1. Ag4Sn2Te5 (R-3m): HSE calculated fundamental gap including spin–orbit effects 0.00 eV
2. PdTe2 (Pnnm): r²SCAN+rVV10 calculated fundamental gap including spin–orbit effects 0.00 eV; vs measured: PdTe2 (P-3m1): band gap = 0 eV (a metal, no gap)
3. SiAs2Te4 (R-3m): HSE calculated fundamental gap including spin–orbit effects 0.00 eV
4. HfTi2NiPd3As4 (Pm): r²SCAN calculated fundamental gap including spin–orbit effects 0.00 eV
5. AuSc6O12 (R-3): r²SCAN calculated fundamental gap including spin–orbit effects 0.00 eV
6. LiAcSi (P63/mmc): HSE calculated fundamental gap including spin–orbit effects 0.00 eV
7. Ir2CuAl4 (R-3m): r²SCAN calculated fundamental gap including spin–orbit effects 0.00 eV
8. Ba2YIn2Bi4 (C2/m): r²SCAN+rVV10 calculated fundamental gap including spin–orbit effects 0.00 eV
9. Ba3Pt3Zn8 (Immm): r²SCAN calculated fundamental gap including spin–orbit effects 0.00 eV
10. AgIn5Te8 (F-43m): HSE calculated fundamental gap including spin–orbit effects 0.00 eV; vs measured: AgIn5Te8 (alloy, I-42m): band gap = 0.99 eV (UV-vis absorption)
11. MgIr4B4 (P42/n): r²SCAN calculated fundamental gap including spin–orbit effects 0.00 eV
12. Sr6AuZn (I4/mmm): r²SCAN calculated fundamental gap including spin–orbit effects 0.00 eV
13. GeSe0.378Te0.622 (R3m), randomly mixed alloy: HSE calculated fundamental gap including spin–orbit effects 0.70 eV, calculated smallest valence-to-conduction band separation at the same k-point 0.89 eV, calculated bowing parameter b of the energy gap -0.15 eV
14. Yb5Ni4Sn10 (P4/mbm): r²SCAN calculated fundamental gap including spin–orbit effects 0.00 eV
15. Sc0.375Bi0.625VO4 (I41/amd), random alloy: HSE calculated fundamental gap including spin–orbit effects 3.96 eV
16. Mg2Au4Ga (C2/m): r²SCAN calculated fundamental gap including spin–orbit effects 0.00 eV
17. LaNiCuSn2 (P4/nmm): r²SCAN calculated fundamental gap including spin–orbit effects 0.00 eV
18. Ta2VRh (Ama2): r²SCAN calculated fundamental gap including spin–orbit effects 0.00 eV
19. Sc5TiPt6 (Immm): r²SCAN calculated fundamental gap including spin–orbit effects 0.00 eV
20. MgW0.65Mo0.35O4 (P2/c), random alloy: HSE calculated fundamental gap including spin–orbit effects 4.28 eV, calculated smallest valence-to-conduction band separation at the same k-point 4.32 eV, calculated bowing parameter b of the energy gap 1.18 eV
21. In0.7Lu1.3Si2O7 (C2/m), randomly mixed alloy: HSE calculated fundamental gap including spin–orbit effects 5.46 eV, calculated bowing parameter b of the energy gap 1.75 eV, SOC-corrected bandgap bowing parameter 1.84 eV
22. PtTe2Br (C2/m): r²SCAN+rVV10 calculated fundamental gap including spin–orbit effects 0.00 eV
23. Ag3BiSe4 (I-42m): r²SCAN+rVV10 calculated fundamental gap including spin–orbit effects 0.00 eV
24. Mg8Mo16O55Te (P1): HSEsol calculated fundamental gap including spin–orbit effects 2.56 eV, density ρ 3.59 g/cm³, energy relative to competing phases 29 meV atom⁻¹